Computed values

Within PET-MAD, Reuss's bound at 300 K, on a structure that the potential relaxed and DFT didn't, zincblende CuI is found to have a bulk modulus B_0 of 43 GPa. Experimentally, CuI (F-43m) has a bulk modulus of 36.6 GPa (powder, high-pressure neutron diffraction).

triclinic WVLiO6 [P-1, no. 2] was studied in r2SCAN+rVV10, where its bulk modulus B_0 equals 79 GPa.

Within r2SCAN meta-GGA, monoclinic Al3Zn2Ca2 [C2/m, no. 12] is found to have a bulk modulus B_0 of 56 GPa.

monoclinic ZnHgSe2 [Cm, no. 8] was studied in r2SCAN+rVV10, where its bulk modulus B_0 equals 60 GPa.

monoclinic Nb5BaK4O15 [C2/m, no. 12] was studied in r2SCAN meta-GGA, where its bulk modulus B_0 equals 193 GPa.

triclinic C12H20Cl8N2Ni3O2 [P-1, no. 2] was studied in r2SCAN+rVV10, where its bulk modulus B_0 equals 19 GPa.

rhombohedral Lu8O8H5F3 [R3m, no. 160] was studied in DFT (PBEsol), where its bulk modulus B_0 equals 136 GPa.

MnPdS2 [R-3m] was studied in r2SCAN meta-GGA, where its bulk modulus B_0 equals 70 GPa.

ZrHfS3Te [P3m1] was studied in rVV10, where its bulk modulus B_0 equals 35 GPa.

tetragonal RhTa2H2 [I4/mmm, no. 139] was studied in DFT (PBEsol), where its bulk modulus B_0 equals 242 GPa.

tetragonal ZnPtMg2Ba [I4mm, no. 107] was studied in r2SCAN meta-GGA, where its bulk modulus B_0 equals 46 GPa.

Within r2SCAN+U, monoclinic Ni3Ag4Sb2O10 [C2/m, no. 12] is found to have a bulk modulus B_0 of 123 GPa.

Within r2SCAN+rVV10, Ba2ScInSe5 [Cmc21] is found to have a bulk modulus B_0 of 42 GPa.

Within r2SCAN meta-GGA, orthorhombic Zn2Ni [Pnma, no. 62] is found to have a bulk modulus B_0 of 143 GPa.

orthorhombic Ni3Fe5 [Cmmm, no. 65] was studied in r2SCAN meta-GGA, where its bulk modulus B_0 equals 180 GPa.

Within r2SCAN meta-GGA, tetragonal Ir3CoZr2Si4 [P-4m2, no. 115] is found to have a bulk modulus B_0 of 213 GPa.

cubic IrSrAs [P2_13, no. 198] was studied in r2SCAN+rVV10, where its bulk modulus B_0 equals 96 GPa.

Within r2SCAN meta-GGA, YCuGa [Pnma] is found to have a bulk modulus B_0 of 87 GPa.

CsLiGeF6 [P312] was studied in DFT (PBEsol), where its bulk modulus B_0 equals 28 GPa.

Within r2SCAN meta-GGA, Ti5As2S [Pbam] is found to have a bulk modulus B_0 of 146 GPa.

monoclinic Al7Ga4Sr3 [C2/m, no. 12] was studied in r2SCAN meta-GGA, where its bulk modulus B_0 equals 57 GPa.

Within PET-OMAD, Reuss's bound at 300 K, on a structure that the potential relaxed and DFT didn't, half-Heusler TiNiSn [F-43m] is found to have a bulk modulus B_0 of 123 GPa. Experiment gives it a bulk modulus of 124.9 GPa.

Ca3Pd4In2 [C2/m] was studied in r2SCAN meta-GGA, where its bulk modulus B_0 equals 63 GPa.

RbCaLuF6 [P-6] was studied in DFT (PBEsol), where its bulk modulus B_0 equals 79 GPa.

Within PET-OMAD-S (machine-learned potential), tetragonal AlWTi2 [P4/mmm, no. 123] is found to have a bulk modulus B_0 of 138 GPa.

cubic perovskite CaCsF3 [Pm-3m, no. 221] was studied in r2SCAN meta-GGA, where its bulk modulus B_0 equals 55 GPa. Experimentally, it has a bulk modulus of 50.9 GPa (from measured elastic constants).

Within HSE06 hybrid DFT, orthorhombic AlIn3N3Sb [Pmm2, no. 25] is found to have a bulk modulus B_0 of 107 GPa.

orthorhombic CdBaS2 [Pnma, no. 62] was studied in r2SCAN meta-GGA, where its bulk modulus B_0 equals 32 GPa.

Within r2SCAN meta-GGA, orthorhombic In11Ni6La5 [Cmmm, no. 65] is found to have a bulk modulus B_0 of 80 GPa.

Within r2SCAN+rVV10, Sb2Te [Cmcm] is found to have a bulk modulus B_0 of 56 GPa.

Within HSE12, trigonal Al2Cu2ScCa [P-3m1, no. 164] is found to have a bulk modulus B_0 of 62 GPa.

Within r2SCAN meta-GGA, glaserite-type Ru2NaRb3O8 is found to have a bulk modulus B_0 of 30 GPa.